DFT results

When BaCo3(P2O7)2 (P21/c) is measured, the volume is 11.99 Å³/atom (293 K, diffraction). r2SCAN+U gives BaCo3(P2O7)2 [P21/c] a volume of 12.1 Å³/atom.

optB86b-vdW gives ZrNbN [No. 129] a volume of 14.4 Å³/atom.

r2SCAN gives Eu3GdV4O16 [C222] a volume of 13.9 Å³/atom.

PET-OMat-S+D3(BJ) (machine-learned potential) predicts that ScAl<sub>3</sub>N<sub>4</sub> [No. 6] (+2% biaxial strain in the (100) plane) has a volume of 11.5 Å³/atom.